## MgBeO₂ (I4̄2d, #122)
BEEF-vdW results
volume: 9.4 Å³ per atom

## Y₂LuLaO₆ (Pm, #6)
DFT (r2SCAN) results
volume: 14.0 Å³ per atom

## La₂Na₂AsCl₅ (I4/mmm, #139)
PET-OMat-S+D3(BJ) (machine-learned potential) results
volume: 31.0 Å³ per atom

## Nb₂SbO₆F (Imma, #74)
DFT (r2SCAN) results
volume: 14.1 Å³ per atom

## Co₄As₃S₅ (R3, #146)
DFT (r2SCAN) results
volume: 14.2 Å³ per atom

## Zr₃Te₄ (C2/m, #12)
r2SCAN+rVV10 results
volume: 27.2 Å³ per atom

## MoWS₄ (P6̄m2, #187)
rev-vdW-DF2 results
volume: 18.0 Å³ per atom

## Pd₂IrCr (P4/mmm, #123)
DFT (r2SCAN) results
volume: 14.4 Å³ per atom

## CAsF₅N₂OTe₂ (P2₁/c, #14)
HSE06+D3 results
volume: 16.9 Å³ per atom

## chalcocyanite (CuSO₄)
PET-OMat (a learned potential that was trained on PBE), at its own relaxed structure and not DFT's results
volume: 11.9 Å³ per atom
measured: volume 11.30 Å³/atom (diffraction)

## Ga₃Ir₃Fe₃Ti₂Hf (Imm2, #44)
hybrid DFT (HSE06) results
volume: 13.6 Å³ per atom

## MnCu₂GeSe₄ (Pmn2₁, #31)
DFT (r2SCAN) results
volume: 22.3 Å³ per atom

## Ga₃Pt₄MnBa₂ (P4̄m2, #115)
DFT (r2SCAN) results
volume: 21.1 Å³ per atom

## In₂HgCu₂Se₄S (Cm, #8)
DFT (PBEsol) results
volume: 24.2 Å³ per atom

## Al₅AgIrY (C2/m, #12), -2% uniaxial strain along [010]
SevenNet-0 (machine-learned potential) results
volume: 18.4 Å³ per atom

## AgSr₂GeSi₂ (Fmmm, #69)
DFT (r2SCAN) results
volume: 24.3 Å³ per atom

## MgRbCsI₄ (Cmcm, #63)
hybrid DFT (HSE06) results
volume: 45.9 Å³ per atom

## BaS₃ (Aea2, #41), +1.2% uniaxial strain along [010]
DFT (PBEsol) results
volume: 27.1 Å³ per atom
measured: unstrained BaS3 (P21212): volume 24.16 Å³/atom (diffraction)

## tetragonal KBH₄
MS2 results
volume: 12.0 Å³ per atom
measured: volume 12.01 Å³/atom (diffraction)

## Ru₃TaC (Pm3̄m, #221)
r2SCAN+rVV10 results
volume: 13.0 Å³ per atom

## Co₂FeCr₃Y₂C₂ (Fmmm, #69)
DFT (r2SCAN) results
remark: not the ground state; doubtful
volume: 13.2 Å³ per atom

## Y3Ir (Cmcm)
N12 results
volume: 26.2 Å³ per atom

## Al₇As₅Sb₂ (R3m, #160), at 3 GPa
HISS results
volume: 23.5 Å³ per atom

## Ni₄Pd₃Cu (R3̄m, #166)
DFT (r2SCAN) results
volume: 12.6 Å³ per atom